DFT results

ZrPd5Al4 (space group P4/mmm)
functional: r²SCAN
average QTAIM charge of Zr: 1.27 e
average QTAIM charge of Pd: -1.72 e
average QTAIM charge of Al: 1.83 e

HfCoGa5 (space group P4/mmm)
functional: r²SCAN
interband contribution to ε2 at 0.5 eV: 35
interband contribution to ε2 at 0.75 eV: 28
interband contribution to ε2 at 1 eV: 20
interband contribution to ε2 at 1.25 eV: 22
interband contribution to ε2 at 1.5 eV: 24
interband contribution to ε2 at 2 eV: 19

HfSiO4(110)/Ca2Si(100)
functional: r2SCAN+rVV10 with HSE06 band edges
band offset VBM(HfSiO4) − VBM(Ca2Si): -5.72 eV
band offset CBM(HfSiO4) − CBM(Ca2Si): 0.896 eV

LaMgPd4 (space group F-43m)
functional: r²SCAN
closest Pd–Pd contact distance: 2.68 Å
nearest-neighbour La–Pd distance: 3.17 Å
nearest-neighbour Mg–Pd distance: 3.17 Å

Nd2O3(01-11)/WSe2(0001), coincidence cell 2
functional: r2SCAN+rVV10
work per unit area to separate the interface into two free surfaces: 0.389 J/m2
shortest interfacial contact distance: 2.86 Å
interface dipole barrier: -0.104 eV

ZrRuSi (space group P-62m)
functional: vdW-DF-C09
calculated energy band gap: 0.0 eV
experiment: band gap 0 eV (Fe2P type, a metal, no gap)

Rb2SmTmS4 (space group P2/m)
functional: r2SCAN+rVV10
remark: 4f levels left out
energy above hull (E_hull): 5 meV per atom
calculated density: 4.73 g/cm^3

V5Ge3 (space group P63/mcm), uniaxial strain ∥ [1-100]: +2%
functional: MS-PBEl
remark: doubtful
DOS within ~0.4 eV of EF: 0.718 states/eV per atom
spin polarisation in the vicinity of the Fermi level: 12.92 %
largest local magnetic moment (spin contribution): 1.047 μB

Cu5Al (space group C2/m)
functional: r²SCAN
average QTAIM charge of Cu: -0.33 e
average QTAIM charge of Al: 1.64 e

V4GaC2As (space group P-6m2)
functional: r²SCAN
wavelength of the reflectance dip: 650 nm
dip reflectance: 52 %

Cs2BaCl4 (space group Pbam)
functional: r²SCAN
electronic band gap at the r2SCAN level without SOC: 5.58 eV

Sc4GaN5 (space group C2/m)
functional: GGA-PBEsol
orientationally averaged effective hole mass (harmonic average): 0.439 m_e

A-type Y2O3
functional: BEEF-vdW
volume: 14 Å³ per atom
experiment: Y2O3 (Ia-3): volume 15.07 Å³/atom (298 K, diffraction)

LaBS3 (space group C2/m)
functional: GGA-PBEsol
remark: doubtful: two programs disagree under PBEsol
CBM effective mass: 1.92 m_e

NaY(IO3)4 (space group Cc)
functional: r2SCAN+rVV10
hole density-of-states effective mass: 10 m_e
effective density of states at the valence band edge at 300 K: 8.4e+20 per cm³
VB1–VB2 splitting: 0.00 eV

TaRu3 (space group P-6m2)
functional: PBEsol + spin-orbit coupling
free-carrier plasma frequency: 6.0 eV
root mean square electron velocity on the Fermi surface: 0.48 ×10⁶ m/s
Fermi-level density of states g(EF) summed over spin: 0.87 per eV per atom
Eliashberg coupling constant λ: 0.68
transport electron-phonon coupling constant: 0.65
phonon energy at which the cumulative transport electron-phonon coupling reaches half its total: 19 meV

CoNiAl2 (space group P4/mmm)
functional: r²SCAN
electronic density of states at the Fermi level N(EF): 0.33 per eV per atom

HgCdTeS (space group R3m)
functional: r2SCAN+rVV10
elastic tensor component C11: 74.0 GPa
elastic tensor component C12: 40.1 GPa
elastic tensor component C13: 36.1 GPa
elastic tensor component C33: 77.7 GPa
elastic tensor component C44: 10.8 GPa
elastic tensor component C14: -6.5 GPa

monoclinic MoO2(010)/In2Ge2O7(110)
functional: r2SCAN+rVV10
shortest interfacial contact distance: 1.87 Å
interface dipole barrier: 1.08 eV

RbSc5Te8 (space group C2/m), electrons
functional: r2SCAN + spin-orbit coupling
remark: The undoped crystal's own electrons and holes change the coefficient by 10 μV/K or more up to 10¹⁹ per cm³ at 600 K and up to 10²⁰ at 900 K, and the second set's often at heavier doping and lower temperature too. Those values, of which some even have their sign reversed, hang on the gap, and on giving electrons and holes the same relaxation time. r2SCAN usually makes a gap too narrow. HSE06 gives these bands a gap of 0.71 eV
S (900 K, doping 1e+18 cm⁻³): 87 uV/K
S (900 K, doping 1e+19 cm⁻³): -17 uV/K
S (900 K, doping 1e+20 cm⁻³): -273 uV/K
S (900 K, doping 1e+21 cm⁻³): -117 uV/K

Pb3S2Te (space group P-3m1), P-3m1-type order, 17% pairs of dissimilar atoms
functional: GGA-PBEsol
energy per atom referenced to the P-3m1-ordered phase with 33% unlike pairs: 0.940 meV per atom

C14H12ClNO2 (space group P-1)
functional: r2SCAN+rVV10
abs(CQ) for Cl: 68.4 MHz
highest Cl NQR frequency: 34.3 MHz

Ca2RhCu (space group P21/m)
functional: r²SCAN
hyperbolic window width: 0.00 eV
⟨ε2^inter⟩ (800–2500 nm): 29

NaCo3(HPO4)2(PO4) (space group C2/c)
functional: r2SCAN+U
mean Bader atomic volume of sodium: 8.3 Å³
mean Bader atomic volume of cobalt: 9.4 Å³
mean Bader atomic volume of hydrogen: 1.2 Å³
mean Bader atomic volume of phosphorus: 2.8 Å³
mean Bader atomic volume of oxygen: 13.9 Å³

SnGe7Te8 (space group R3m)
functional: r2SCAN+rVV10
formation energy from the elements: -0.1 eV/atom

Ba2IrPtN (space group P4/mmm)
functional: r2SCAN+rVV10
volume: 24 Å³ per atom

P-3m1 PtSe2(0001) on I41/amd NbBO4(100)
functional: r2SCAN+rVV10
remark: this method failed a lab check: work of separation
work per unit area to separate the interface into two free surfaces: 0.35 J/m2

Sr2SbH (space group P4/nmm)
functional: r2SCAN+rVV10
298 K rms displacement ⟨u_c²⟩^(1/2) of strontium atoms: 0.102 Å
rms vibrational amplitude of strontium in a direction perpendicular to c at 298 K: 0.105 Å
298 K rms displacement ⟨u_c²⟩^(1/2) of antimony atoms: 0.090 Å
rms vibrational amplitude of antimony in a direction perpendicular to c at 298 K: 0.099 Å
298 K rms displacement ⟨u_c²⟩^(1/2) of hydrogen atoms: 0.149 Å
rms vibrational amplitude of hydrogen in a direction perpendicular to c at 298 K: 0.160 Å

VMoGaC (space group P-6m2)
functional: r²SCAN
magnetic moment: 0.0 Bohr magnetons per atom

BaCa2Bi2 (space group P-3m1), electrons
functional: r2SCAN + spin-orbit coupling
remark: The undoped crystal's own electrons and holes change the coefficient by 10 μV/K or more up to 10¹⁸ per cm³ at 900 K, and the second set's often at heavier doping and lower temperature too. Those values hang on the gap, and on giving electrons and holes the same relaxation time. r2SCAN usually makes a gap too narrow. HSE06 gives these bands a gap of 1.18 eV
S (600 K, doping 1e+18 cm⁻³): -630 uV/K
S (600 K, doping 1e+19 cm⁻³): -433 uV/K
S (600 K, doping 1e+20 cm⁻³): -240 uV/K
S (600 K, doping 1e+21 cm⁻³): -78 uV/K

CuV2O6 (space group P-1)
functional: r²SCAN
abs(CQ) for V: 2.60 MHz
highest V NQR frequency: 0.537 MHz

Ti4Mo (space group I4/m)
functional: GGA-PBEsol
frequency of the lowest Γ-point optical mode (negative values denote imaginary frequencies): 86.70 cm-1